First-principles data

Formula  Symmetry  Case  Functional  Remark  Result  observed
molybdenum monoarsenide  P-6m2  under uniaxial strain of -3% in the [0001] direction, other dimensions fixed  rMS-RPBEl  -  ab-plane ρ × λ 13.37 10⁻¹⁶ Ω m²; ρλ product along [001] 10.24 10⁻¹⁶ Ω m²; E<sub>strained</sub> − E<sub>unstrained</sub> 20.07 meV per atom; uniaxial stress (tension positive) -13.65 GPa  -
sulfur(IV) oxide  Pmc2<sub>1</sub>  -  rVV10  doubtful: two programs disagree under rVV10  mean atomic volume 14 Å³ per atom  SO2 (Aea2): volume = 18.45 Å³/atom (143 K, diffraction)
AsP<sub>2</sub>Y<sub>4</sub>  Cmcm  -  r2SCAN  metallic, and in good metals electrons carry most of the heat  bulk-to-shear modulus ratio 1.76; longitudinal sound velocity 5.44 km/s; shear wave velocity 3.10 km/s; average elastic wave velocity v<sub>m</sub> 3.44 km/s; Debye temperature θ<sub>D</sub> 352 K; κ<sub>L</sub>,min 0.76 W m-1 K-1  -
ordered MgS0.2Se0.2Te0.6  R3m, no. 160  -  HISS  -  calculated smallest valence-to-conduction band gap at the same k-point 2.952 eV; hole conductivity effective mass (directional harmonic mean) 0.558 m_0  -
CoFeO<sub>4</sub>Rh  P4<sub>1</sub>22  -  r2SCAN+U  -  net magnetic moment μ 0.3 Bohr magnetons per atom  -
Al<sub>3</sub>As<sub>2</sub>GaP<sub>2</sub>  Amm2  -  r2SCAN  -  compression modulus 82 GPa  -
Ag<sub>5</sub>AuCa<sub>2</sub>Ga<sub>4</sub>  Immm  -  PBEsol  -  heat of formation -0.3 eV per atom  -
Pt<sub>5</sub>Ta  C2/m  -  EAM (force field)  -  lowest optical phonon frequency at Γ (imaginary shown as negative) 69.09 cm⁻¹  -
GdLaO<sub>2</sub>  R-3m  -  r2SCAN  -  heat of formation -3.1 eV per atom  -
TiPt3  I4/mmm  on the lattice of TiAl3  rMS-RPBEl  -  calculated electronic band gap 0.0 eV  -
barium diselenide  C2/c  -  r2SCANh  -  calculated minimum direct band gap 1.77 eV; ρ 4.85 g/cm^3; energy relative to competing phases -8 meV per atom  density = 4.94 g/cm³ (ThC2 type, X-ray diffraction)
Ge<sub>2</sub>SiSn<sub>3</sub>(100)  I-4m2  slab thickness 8.6 Å, H-passivated  PBEsol+D3  -  E<sub>vac</sub> − E<sub>VBM</sub> 4.5 eV  -